DFT results

With r²SCAN, we obtain for LaRu2Sb2 in #129 a principal component of the electric field gradient at the lanthanum site of 2.07 ×10²¹ V/m², an EFG asymmetry (La) of 0.00, a magnitude of CQ(La) of 10.3 MHz and a maximum lanthanum nuclear quadrupole resonance (NQR) frequency of 2.21 MHz.
With r²SCAN, we obtain for Y2Ni4ZnGe3 in #115 a partial DOS of Y 4d states at EF per eV and Y atom of 0.65, a partial DOS of Ni 3d states at EF per eV and Ni atom of 0.63, a partial DOS of Zn 3d states at EF per eV and Zn atom of 0.015, a partial DOS of Ge 4s states at EF per eV and Ge atom of 0.024 and a partial DOS of Ge 4p states at EF per eV and Ge atom of 0.37.
With HSE, we obtain for a (100) surface slab of ordered Cd0.5Hg0.5S (parent-cubic {110} orientation, thickness of about 10 Å, with replacement of the outermost sulfur by selenium) a calculated minimum direct energy gap of 1.742 eV.
Calculations on lead(II,IV) oxide in #135 with r²SCAN yield a linear pressure coefficient of Eg of 11.5 meV/GPa, a calculated V(dE_g/dV) of -0.53 eV, a calculated slope of the minimum direct gap vs. ln(V/V0) of -0.81 eV and a B of 46.2 GPa.
With PBEsol+DMFT, we obtain for CrTaC2 (110) in #123 (d_slab = 4.3 Å) a largest local d moment surviving at long times in the paramagnet of 0.603 Bohr magnetons, a largest equal-time local magnetic moment of any d shell of 2.048 Bohr magnetons and a ratio of the quasiparticle effective mass to the band mass of 1.433.
With r2SCAN+U+rVV10, we obtain for ZnMnIn2Br6 in #1 a mean-field estimate of the ordering temperature of 1.9 K, a Weiss temperature of -2.8 K, a width of the magnon spectrum of 0.26 meV and a maximum magnon velocity v_max of 0.23 km/s.
With r2SCAN+rVV10, we obtain for CsLiPbCl6 in #149 an ab-plane effective electron mass of 2.1 m_e and a me* along c of 2.0 m_e.
With r²SCAN, we obtain for LuY3Cu4Mg12S20 in Pmm2 a volume per atom of 18 A^3/atom.
With r²SCAN, we obtain for Fe2CoCu in #139 an E_f of 0.0 eV/atom.
With r2SCAN+rVV10, we obtain for C15H9NO3 in #2 a hole effective mass along the b axis of 1.8 m_e and an effective hole mass along a direction 4° from the a axis of 2.1 m_e.
Calculations on Ba2CuCl6 in #139 with r²SCAN yield a DOS within ~0.2 eV of EF of 0.328 states/eV per atom.
Calculations on Mg3Ni8Sn in #160 with r²SCAN yield a plasma frequency of 3.90 eV, a √⟨v_F²⟩ of 2.94 ×10⁵ m/s, a λ × ρ0 of 9.85 ×10⁻¹⁶ Ω m², a min. plasma freq. of 3.85 eV, a maximum plasma frequency of 3.92 eV and a resistivity–mean free path product along the best axis of 9.77 ×10⁻¹⁶ Ω m².
With r²SCAN, we obtain for Sr2CuPdO5 in #36 an E_f of -1.7 eV/atom.
Calculations on C10H22O4SeSn2 in #2 with r2SCAN+rVV10 yield an overall nucleus-to-nucleus thickness of the 2D sheet of 5.07 Å, a d_interlayer (bulk) of 5.11 Å and a minimum interlayer atom–atom distance of 2.25 Å.
With LDA, we obtain for GaAlIn2PAs3 in Pmm2 an excess enthalpy over a mechanical mixture of Pmm2 GaAl3PAs3 and Pmm2 GaIn3PAs3 of 8.164 meV per atom.
With PET-OMAD-S (machine-learned potential), we obtain for tetragonal KN3 in I4/mcm (-2% uniaxial strain along [100]) a volume per atom of 16 A^3/atom. When unstrained KN3 (I4/mcm) is measured, the volume is 16.62 Å³/atom (diffraction).
Calculations on V4Ni5Rh4 in I4/m with r²SCAN yield a CIE L* of 86, a CIELAB a* of -1, a yellowness (b*) of -1 and a CIELAB chroma C* of 1.
Calculations on Sr3Th2HfP6 in #12 with r2SCAN+rVV10 yield a shortest Hf–P distance of 2.73 Å, a shortest Th–P distance of 2.89 Å and a shortest Sr–P distance of 3.04 Å.
Calculations on Mg3InSn in P21/m with r²SCAN yield a volume per atom of 23 A^3/atom.
Calculations on RbTeF5 in Pnma with r²SCAN yield an E_f of -2.6 eV/atom.
With r²SCAN, we obtain for YbS2 in #2 a partial DOS of Yb 5d states at EF per eV and Yb atom of 0.056, a partial DOS of Yb 4f states at EF per eV and Yb atom of 3.44 and a partial DOS of S 3p states at EF per eV and S atom of 0.16.
With r2SCAN shifted to the HSE06 gap + SOC, we obtain for GeAt2 in #166 a calculated blueshift of the absorption onset from the bandgap of 0.14 eV, a direct absorption onset at α = 10 μm⁻¹ of 1.81 eV, a direct absorption coefficient at 589 nm of 20 per μm and a limiting efficiency of a 0.5-micrometre-thick solar cell based on the direct absorption spectrum of 29.1 %.
Calculations on Zn4HgSeTe4 in #107 with r2SCAN+rVV10 yield an E_f of -0.3 eV/atom.
Calculations on HfTi5Mo2Ga4 in #12 (+2.4% (001) biaxial strain, out-of-plane dimension fixed) with optB88-vdW yield a calculated electronic band gap of 0.0 eV.